Computed values

We ran r2SCAN on IrHgIn3 (Pm-3m) and found that its G is 29 GPa and its Young's modulus is 75 GPa.
We ran HSE06 on zinc tungsten oxide (I41/a) and found that its theoretical Eg is 3.79 eV.
When In3AsS3 (Cm) is calculated with HSEsol, the theoretical Eg is 1.17 eV.
We ran HSE06 on YCuSe2 (P2/m) and found that its theoretical Eg is 1.61 eV.
When Fr2(HF2)F2 (P4/mmm) is calculated with r2SCAN, the volume per atom is 22.5 Å³ per atom.
We ran r2SCAN on ScPdZnIn (F-43m) and found that its G is 31.6 GPa, its Young's modulus is 86.4 GPa, its lateral contraction ratio ν is 0.37, its density is 7.85 g/cm³, its bulk modulus of elasticity is 108 GPa and its Ranganathan–Ostoja-Starzewski anisotropy index is 5.2.
We ran r2SCAN with spin–orbit coupling on Tl6TeO12 (R-3) (remark: The undoped crystal's own electrons and holes change the coefficient by 10 μV/K or more up to 10²⁰ per cm³ at 300 K, up to 10²¹ at 600 K and up to 10²¹ at 900 K, and the second set's often at heavier doping and lower temperature too. Those values, of which some even have their sign reversed, hang on the gap, and on giving electrons and holes the same relaxation time. r2SCAN usually makes a gap too narrow. HSE06 gives these bands a gap of 0.81 eV; The holes are so heavy that they may hop rather than move in bands, which the calculation assumes) and found that its intrinsic Seebeck coefficient at 300 K is -126 uV/K, its intrinsic Seebeck coefficient at 600 K is -100 uV/K and its intrinsic Seebeck coefficient at 900 K is -93 uV/K.
When cubic GaSb(111)A contacted by hexagonal Zr(0001) is calculated with r2SCAN+rVV10 with HSE06 band edges (remark: this method failed a lab check: a barrier's change between two metals on one substrate), the electron Schottky barrier is 0.46 eV and the hole Schottky barrier is 0.16 eV.
We ran r2SCAN+rVV10 on ordered Hg0.4Cd0.6Se (Imm2) and found that its volume per atom is 28.6 Å³ per atom.
When 193Ir Mössbauer spectroscopy of Tm5Ir3 (P4/ncc) is calculated with r2SCAN, the mean isomer shift δ with respect to metallic iridium is 2.58 mm/s.
We ran r2SCAN on Mg2Pd21P6 (Fm-3m) and found that its G is 44.0 GPa, its Young's modulus is 122 GPa, its lateral contraction ratio ν is 0.38, its density is 9.48 g/cm³, its bulk modulus of elasticity is 168 GPa and its Ranganathan–Ostoja-Starzewski anisotropy index is 0.03.
We ran r2SCAN+rVV10 on a-(Ti0.56Zr0.44)O2 (remark: a learned potential made the glass) and found that its harmonic specific heat at 100 K is 0.198 J/(g K), its harmonic specific heat at 150 K is 0.325 J/(g K), its harmonic specific heat at 200 K is 0.426 J/(g K), its harmonic specific heat at 250 K is 0.502 J/(g K), its harmonic specific heat at 300 K is 0.558 J/(g K) and its harmonic specific heat at 400 K is 0.628 J/(g K).
We ran r2SCAN on Fe3Si/diamond(001) and found that its interface energy per unit area is 5.12 J m-2.
When GeSn4SeTe4 (I4mm) is calculated with r2SCAN+rVV10, the ΔEf is -0.24 eV/atom.
We ran r2SCAN with HSE06 band edges on Gd3Si5/Si(001), with C segregated at the interface (remark: this method failed its lab check; 4f levels left out) and found that its electron Schottky barrier is 0.39 eV and its hole Schottky barrier is 0.72 eV.
We ran MACE-MPA-0 (machine-learned potential) on LaPt2Sn2 (I4/mmm) (remark: without LO-TO splitting) and found that its maximum zone-center phonon frequency (no LO-TO splitting) is 162 cm^-1.
When the Ni(001)–MgCO3(10−14) (calcite type) interface is calculated with r2SCAN+rVV10 (remark: this method failed a lab check: a work of adhesion's change between two substrates), the work of separation W_sep is 0.730 J m-2, the work of adhesion (limited to the metal's work of cohesion) is 0.732 J m-2 and the equilibrium contact angle is 138 degrees.
We ran r2SCAN on CsPO2Cl2 (Pnma) and found that its electron effective mass mn* (density of states) is 0.92 m₀, its Nc at 300 K is 2.2e+19 per cm³, its energy separation to the next conduction band is 0.28 eV, its hole mass is 13 m₀, its m*_DOS,h is 15 m₀ and its effective valence band density of states (300 K) is 1.5e+21 per cm³.
We ran r2SCAN+rVV10 and r2SCAN on W3MoSe2S6 (P3m1) and found that its hole–LO-phonon Fröhlich coupling αh is 0.010, its binding energy E_pol of a hole polaron is 0.35 meV and its m_pol (holes) is 0.75 m₀.
We ran r2SCAN+rVV10 on Mn3PS8 (R-3m) and found that its average phonon frequency is 263 cm^-1, its ΘD from the first moment of the phonon DOS is 505 K, its max. phononic bandgap width is 0 cm^-1, its vibrational zero-point energy is 48.9 meV atom⁻¹ and its specific heat at constant volume at 298 K is 0.574 J/(g K).
When LaAgPdAu (Pmmm) is calculated with r2SCAN, the electronic DOS in a window of about ±0.2 eV centered on the Fermi energy is 0.431 states/eV per atom, the mean Fermi speed is 6.397 10⁵ m/s, the direction-averaged Drude plasma frequency is 5.162 eV and the product of resistivity and electron mean free path, averaged over directions is 14.04 10⁻¹⁶ Ω m².
We ran r2SCAN+U on Al2CrF9 (P-3m1) and found that its electron eff. mass (ab plane) is 4.5 m₀ and its c-axis electron effective mass is 13 m₀.
We ran r2SCAN on Na3LaNd2Te6 (C2/m) and found that its average electronic dielectric constant is 6.70, its mean static relative permittivity εs is 14.8, its mean polar optical phonon energy is 21 meV and its mean energy of the phonon modes ⟨Eph⟩ is 13 meV.
When LaPd9Au3 (C2/m) is calculated with r2SCAN, the hyperbolic bandwidth is 0.00 eV and the ⟨ε2^inter⟩ (800–2500 nm) is 41.
When yttrium titanium oxysulfide (I4/mmm) is calculated with r2SCAN, the band center of the strongest IR absorption is 236 cm^-1, the IR intensity of the most intense mode is 7402 km/mol, the total infrared intensity is 20347 km/mol and the ωLO,max is 1027 cm^-1.
When LaNiPtSb2 (P4/nmm) is calculated with r2SCAN, the DOS at EF is 0.34 per eV per atom.
We ran r2SCAN+rVV10 on TaIrSe4 (Cm) and found that its number of 5d electrons per iridium atom in filled states is 7.6, its band center ε_5d − E_VBM of occupied Ir states is -3.24 eV, its number of 5d electrons per tantalum atom in filled states is 3.8, its number of 4p electrons per selenium atom in filled states is 4.3 and its band center ε_4p − E_VBM of occupied Se states is -3.25 eV.
When BaMnSe3 (P21/m) is calculated with r2SCAN+rVV10, the μ0M is 0.27 T and the spin polarization at the Fermi level is 99 %.
When Sb2SeS2 (R-3m) is calculated with HSE06 with spin–orbit coupling, the a-axis Seebeck coefficient αa (undoped, T = 600 K) is -342 uV/K, the a-axis Seebeck coefficient αa (undoped, T = 900 K) is -210 uV/K, the undoped c-axis Seebeck coefficient at 600 K is 784 uV/K and the undoped c-axis Seebeck coefficient at 900 K is 619 uV/K.
We ran HSE06 on indium monobismuthide (I4/m) and found that its theoretical Eg is 0.00 eV.
When Au substituting for Pd in MgPd2Ag (P4/mmm) (1 in 16) is calculated with BEEF-vdW (remark: doubtful: the average over energy may be far from the value at the Fermi level itself, and can even change the other way), the electronic DOS in a window of about ±0.4 eV centered on the Fermi energy is 0.300 states/eV per atom.
We ran OFR2 on rock salt titanium(IV) carbide and found that its volume per atom is 10.1 Å³ per atom. In experiments on TiC (Fm-3m), the volume is 10.13 Å³/atom (diffraction).